Computed values

C18H22CuN4O8S2 (P-1) by r2SCAN+rVV10 → electrons per atom (filled shells, N 2p) 4.1, band centre from the valence band top (filled shells, N 2p) -6.24 eV, electrons per atom (filled shells, H 1s) 0.6, band centre from the valence band top (filled shells, H 1s) -6.70 eV, electrons per atom (filled shells, Cu 3d) 9.3, band centre from the valence band top (filled shells, Cu 3d) -2.47 eV
Ra3PoSe2 (P-3m1) by r2SCAN shifted to the HSE06 gap + SOC → calculated onset above band gap 0.27 eV, onset of direct absorption at 10 per μm 2.87 eV, direct absorption at 589 nm 2.9 per μm, efficiency of an ideal solar cell 0.5 μm thick by direct absorption 19.1 %
Sc8As4S3 (C2/m) by r²SCAN → colour CIELAB (L*) 62, colour CIELAB (a*) -5, colour CIELAB (b*) -3, colour CIELAB (C*) 6
AcPtGeO6 (P312) by r²SCAN → energy of formation -1.90 eV/atom
Ga2SbP (I-42d) by r²SCAN (remark: signs depend on the cell's orientation) → piezoelectric stress coefficient (e14) 0.23 C/m², piezoelectric stress coefficient (e36) 0.23 C/m²
Cr2RuIr9 (P4/mmm) by r²SCAN → nearest neighbours (Cr–Ir) 2.67 Å, nearest neighbours (Ir–Ir) 2.70 Å, nearest neighbours (Ru–Ir) 2.70 Å
La2Y3Ru2 (C2/m) by r²SCAN → interband ε2 (0.5 eV) 67, interband ε2 (0.75 eV) 52, interband ε2 (1 eV) 40, interband ε2 (1.25 eV) 32, interband ε2 (1.5 eV) 25, interband ε2 (2 eV) 21
FeV5(PO4)6 (P1) by r2SCAN+U → mean Bader charge (Fe) 2.04 e, mean Bader charge (V) 2.06 e, mean Bader charge (P) 3.90 e, mean Bader charge (O) -1.49 e
Ba3Mg3Sb2AsH3 (R3) by WC → mean electron mass 0.28 m_e
Mg4P6N12S (I-43m), S vacancy by HSE (remark: further charges may be stable) → transition level above valence band (-1/-2) 5.96 eV, transition level below conduction band (-1/-2) 0.39 eV
(011)-oriented ScSbO4 surface (P21212) by r²SCAN → surface ionization energy 7.08 eV
InGa4As2P3 (R3m) by GFN1-xTB (tight binding) → shear modulus (Hill average) 33.60 GPa, Young's modulus (Hill average) 86.24 GPa, elastic constant C11 114.8 GPa, elastic constant C12 43.55 GPa, elastic constant C13 37.72 GPa, elastic constant C33 129.8 GPa
Ti42ON28 (R-3), no spin by r²SCAN → energy of formation -1.66 eV/atom
(110)-oriented WCoPt surface (Imm2), 10.9 Å thick by LDA → calculated band gap 0.00 eV
LaY4Mg (P4/mmm) by r²SCAN → plasma frequency 2.56 eV, rms Fermi velocity 3.02 ×10⁵ m/s, resistivity times mean free path 23.5 ×10⁻¹⁶ Ω m², lowest plasma frequency 1.37 eV, highest plasma frequency 2.99 eV, resistivity times mean free path along best axis 17.3 ×10⁻¹⁶ Ω m²
BaTiO3 (C2221), interstitial O by DD-RSH-CAM (remark: further charges may be stable) → transition level above valence band (0/-2) 3.20 eV, transition level below conduction band (0/-2) 1.44 eV
CoPt3 (Pm-3m), (110) biaxial strain, ε = +1% by GGA-PBEsol → density of states within about 0.2 eV of the Fermi level 1.379 states/eV per atom, mean Fermi velocity 3.267 10⁵ m/s, spin polarisation near the Fermi level -42.40 %, largest spin moment on one atom 2.045 μB, energy relative to the unstrained cell 3.393 meV/atom, mean in-plane stress, positive in tension 4.537 GPa; vs experimental value: unstrained CoPt3 (Pm-3m): ordered moment = 1.64 μB (for Co, polarized neutron diffraction)
chlorothionite K2Cu(SO4)Cl2 by r2SCAN+U → energy of formation -1.74 eV/atom
Ca2NF (Fd-3m), holes by HSE06 + SOC (remark: The holes are so heavy that they may hop rather than move in bands, which the calculation assumes) → Seebeck coefficient at 900 K (doping 1e+18 per cm³) 924 μV/K, Seebeck coefficient at 900 K (doping 1e+19 per cm³) 725 μV/K, Seebeck coefficient at 900 K (doping 1e+20 per cm³) 527 μV/K, Seebeck coefficient at 900 K (doping 1e+21 per cm³) 328 μV/K
Zr2CoSi (Amm2) by r²SCAN → field gradient Vzz (Co) 4.63 ×10²¹ V/m², field gradient's asymmetry (Co) 0.38, quadrupole coupling size (Co) 47.0 MHz, highest NQR line (Co) 9.92 MHz, field gradient Vzz (Si) 0.43 ×10²¹ V/m², field gradient's asymmetry (Si) 0.56
C14H16N2O3 (P-1) by r2SCAN+rVV10 → energy above hull 222 meV/atom, cohesive energy 4.85 eV/atom, density 1.43 g/cm³
KNpBr6 (C2/m) by r2SCAN+rVV10 → volume 36.0 Å³/atom
InSn4Bi (C2/m) by r²SCAN → energy of formation 0.19 eV/atom
AlB2-type NbB2 (P6/mmm) by r²SCAN → density of states within about 0.4 eV of the Fermi level 0.336 states/eV per atom